compound  symmetry  system  lab value  method  result
CaPbS2  R-3m  -  -  HSE06  computed smallest direct band-gap energy E_g,dir 2.40 eV
SrGeO3  P-1  -  SrGeO3 (cubic perovskite, Pm-3m): smallest direct gap 3.5 eV  HSE06  computed smallest direct band-gap energy E_g,dir 5.15 eV
C7H8Br3N  P21/c  -  -  HSE06  computed smallest direct band-gap energy E_g,dir 3.45 eV; bandgap calculated with spin–orbit coupling (SOC) 3.29 eV
C16H13AuCl4N2  Pc  -  -  r2SCAN+rVV10  computed smallest direct band-gap energy E_g,dir 1.91 eV; bandgap calculated with spin–orbit coupling (SOC) 1.93 eV
RbCeO5As  C2/c  -  -  HSE06  computed smallest direct band-gap energy E_g,dir 3.95 eV; bandgap calculated with spin–orbit coupling (SOC) 3.84 eV; computed SOC-corrected minimum direct gap 3.84 eV
Au2SrO4  I41/a  -  -  r2SCAN  computed smallest direct band-gap energy E_g,dir 1.98 eV; bandgap calculated with spin–orbit coupling (SOC) 1.84 eV
TlGeVCl6  P312  -  -  HSE06  computed smallest direct band-gap energy E_g,dir 1.90 eV; bandgap calculated with spin–orbit coupling (SOC) 1.85 eV
Ag5IO6  R-3c  with r2SCAN cell and atomic positions  band gap 1.4 eV (optical)  G₀W₀@r2SCAN  computed smallest direct band-gap energy E_g,dir 1.23 eV
C13H12N4O  P-1  -  -  HSE06  computed smallest direct band-gap energy E_g,dir 3.61 eV; bandgap calculated with spin–orbit coupling (SOC) 3.60 eV
GdScWO6  Pna21  -  -  HSE06  computed smallest direct band-gap energy E_g,dir 4.99 eV; crystallographic density D_x 7.22 g/cc; decomposition energy ΔE_d (compound minus competing phases) -13 meV per atom
LuGeAsTe4  Pnma  -  -  HSE06  computed smallest direct band-gap energy E_g,dir 0.63 eV
RhI3  R-3  -  RhI3 (C2/m): optical gap 1.2 eV (powder)  r2SCAN+rVV10  computed smallest direct band-gap energy E_g,dir 1.35 eV; bandgap calculated with spin–orbit coupling (SOC) 1.03 eV
SnTi2O6  Pnnm  -  -  r2SCANh  computed smallest direct band-gap energy E_g,dir 3.20 eV; bandgap calculated with spin–orbit coupling (SOC) 3.21 eV; crystallographic density D_x 5.27 g/cc; decomposition energy ΔE_d (compound minus competing phases) 28 meV per atom
SnInTe  R-3m  -  -  r2SCAN+rVV10  computed smallest direct band-gap energy E_g,dir 0.05 eV
NiSBr  Pmmn  -  -  HSE06  computed smallest direct band-gap energy E_g,dir 0.38 eV
Bi4Ge3O12  I-43d  -  band gap 4.1 eV (eulytite, 298 K, approximate value)  PBEsol  computed smallest direct band-gap energy E_g,dir 3.61 eV